{"compound": "Na3AuO2", "space_group": "P42/mnm", "method": "r2SCAN", "modulus of elasticity in shear [GPa]": 17, "elastic modulus [GPa]": 46}
{"compound": "Co1 Ga4 Ni3", "space_group": "I4/mmm", "method": "r2SCAN", "modulus of elasticity in shear [GPa]": 65.0, "elastic modulus [GPa]": 173, "ν": 0.33, "crystallographic density D_x [g/cm³]": 8.93, "bulk modulus B [GPa]": 172, "universal anisotropy": 1.7}
{"compound": "La8Bi3Sb3", "space_group": "C2", "method": "r2SCAN", "max. atomic moment [Bohr magnetons]": 0.23, "J_s [T]": 0.10, "magnitude of the spin polarisation P at the Fermi energy [%]": 21, "energy by which FM order is favored over the best competing order [meV per magnetic atom]": 5}
{"compound": "Au3 Bi4 Gd3", "space_group": "I-43d", "system": "at 600 K", "method": "r2SCAN+rVV10", "κ_ph [W/m-K]": 0.71, "isotopically pure κ_ph [W/m-K]": 0.71, "phonon thermal conductivity for a grain size of 100 nm [W/m-K]": 0.56, "thermal diffusivity due to phonons [mm²/s]": 0.44, "ρc_v [MJ/(m³ K)]": 1.60, "heat-capacity-weighted mean anharmonic linewidth relative to frequency (%)": 3.6}
{"compound": "Ca3 O2 Sn1", "space_group": "P6_3/mmc", "method": "r2SCAN", "volume [A^3/atom]": 18.4}
{"compound": "lead monotelluride (PbTe)", "space_group": "P6_3/mmc", "method": "r2SCAN+rVV10", "volume [A^3/atom]": 34.7, "observed": "PbTe (Fm-3m): volume 29.18 Å³/atom (diffraction)"}
{"compound": "Au1 C4 Cu1 Rb2", "space_group": "Pmmm", "system": "at 1.5 GPa", "method": "PBEsol", "wavenumber of the lowest-lying optical phonon at the Brillouin zone centre (negative if imaginary) [1/cm]": 27.21}
{"compound": "anti-ThCr2Si2-type La2BiO2", "system": "Ga on the Bi site, 1 in 5", "method": "r2SCAN", "DOS near E_F (about ±0.4 eV) [states/eV per atom]": 0.295}
{"compound": "In1 Sn1 Sr1", "space_group": "P6_3/mmc", "system": "(10-10) face, outermost layer 0.5 Sr (out of 2 Sr), subsurface In (out of InSn), Sn (out of InSn), 1.5 Sr (out of 2 Sr) and InSn", "method": "r2SCAN", "surface energy [J/m²]": 0.77}
{"compound": "SrMgC4", "space_group": "Cmmm", "method": "PBEsol", "hole eff. mass (directional harmonic avg.) [m0]": 1.267}
{"compound": "GaP", "system": "F migration by the interstitial mechanism, zinc-blende, charge -1", "method": "RPA+ on r2SCAN's orbitals", "remark": "not checked against measurements", "migration barrier in all three dimensions [eV]": 1.13}
{"compound": "Ba4 O10 Zr3", "space_group": "I4/mmm", "system": "Cs on the Ba site (9-fold site), 1 in 8", "method": "PBEsol", "total spin moment per cell [Bohr magnetons]": 1, "maximum spin magnetic moment on a single atom [Bohr magnetons]": 0.242}
{"compound": "Mg7 Sc1", "space_group": "I4/mmm", "system": "neutral Mg-on-Sc antisite defect, 72-atom cell, Mg-rich", "method": "r2SCAN", "ΔE_f [eV]": 0.37}
{"compound": "Al10 Mg1 Ru2", "space_group": "Cmcm", "method": "r2SCAN", "ε_2^inter(3 eV)": 23, "ε_2^inter(5 eV)": 11}
{"compound": "Ca3Pd2In9", "space_group": "Immm", "method": "r2SCAN", "DOS at E_F [per eV per atom]": 0.28}
{"compound": "gurimite (barium orthovanadate)", "system": "Fe on the vanadium site", "method": "r2SCAN with HSE06 band edges", "remark": "further charges may be stable", "number of singly occupied orbitals in the +1 charge state": 2, "number of singly occupied orbitals in the 0 charge state": 3, "number of singly occupied orbitals in the -1 charge state": 4, "number of singly occupied orbitals in the -2 charge state": 5}
{"compound": "RhTi4N3", "space_group": "I4mm", "method": "r2SCAN", "formation energy per atom [eV atom⁻¹]": -1.59}
{"compound": "Cu2 Hg1 Se2 Si1 Te2", "space_group": "Fmm2", "system": "(110) face, 14.8 Å film", "method": "LDA", "DOS near E_F (about ±0.2 eV) [states/eV per atom]": 0.564}
{"compound": "hexagonal PtSn", "method": "optB88-vdW", "cell parameter a [Å]": 4.181, "c lattice constant [Å]": 5.526, "observed": "a = 4.111, c = 5.439 Å (NiAs type (B8), X-ray diffraction)"}
{"compound": "B3 Be1 Co1", "space_group": "Pmn2_1", "system": "spin-orbit: if heavy", "method": "r2SCAN with the coupling to phonons", "Sommerfeld constant from r2SCAN with any spin-orbit coupling correction included [mJ/(mol K²)]": 10.35}
{"compound": "Hf2 Li3 Pa1 Se6", "space_group": "C2/m", "method": "r2SCAN", "size of the spin moment per protactinium atom with spin-orbit interaction included [Bohr magnetons]": 0.88, "size of the spin moment per hafnium atom with spin-orbit interaction included [Bohr magnetons]": 0.34}
{"compound": "Rb3TlBe2F8", "space_group": "P-3m1", "method": "r2SCAN", "average Rb Bader charge [e]": 0.91, "average Tl Bader charge [e]": 0.88, "average Be Bader charge [e]": 1.78, "average F Bader charge [e]": -0.90}
{"compound": "ordered HgSe0.75S0.25", "space_group": "Pmn2_1", "system": "(110) face, outermost layer HgS, subsurface HgSe", "method": "r2SCAN+rVV10", "average surface stress (f_xx + f_yy)/2 (positive in tension) [N/m]": 0.3}
{"compound": "Bi2 La1 O8 Ru1", "space_group": "Cmmm", "method": "r2SCAN", "formation energy per atom [eV atom⁻¹]": -1.55}
{"compound": "CaSnO3(001) (Pnma) covered by ScGe(010) (Cmcm)", "method": "r2SCAN+rVV10", "shortest interfacial contact distance [Å]": 1.91, "interface dipole potential step ΔV [eV]": -0.57}
{"compound": "Mg1 Pd3", "space_group": "Pmmn", "method": "r2SCAN", "volume [A^3/atom]": 15.3}
{"compound": "Mg2 Pd6 Te1", "space_group": "P-62m", "method": "r2SCAN", "ε_2^inter(0.5 eV)": 51, "ε_2^inter(0.75 eV)": 42, "ε_2^inter(1 eV)": 35, "ε_2^inter(1.25 eV)": 48, "ε_2^inter(1.5 eV)": 29, "ε_2^inter(2 eV)": 18}
{"compound": "Eu3Au", "space_group": "Pnma", "method": "r2SCAN", "average Eu Bader charge [e]": 0.68, "average Au Bader charge [e]": -2.03}
{"compound": "Ga2 Po4 Ra1", "space_group": "I422", "method": "r2SCAN+rVV10", "average Ra Bader charge [e]": 1.43, "average Ga Bader charge [e]": 0.53, "average Po Bader charge [e]": -0.62}
{"compound": "Co4 Ti5 W1", "space_group": "P4/mmm", "system": "at 10 GPa", "method": "rSCAN", "DOS near E_F (about ±0.2 eV) [states/eV per atom]": 0.947}
{"compound": "Ba1 C1 F2 Mn1 O3", "space_group": "P6_3/m", "method": "HSE06", "theoretical min. direct gap [eV]": 5.72}
{"compound": "TiMnPt6", "space_group": "P4/mmm", "method": "r2SCAN", "distance between nearest platinum atoms [Å]": 2.75, "Ti–Pt nearest-neighbor distance [Å]": 2.75, "Mn–Pt nearest-neighbor distance [Å]": 2.77}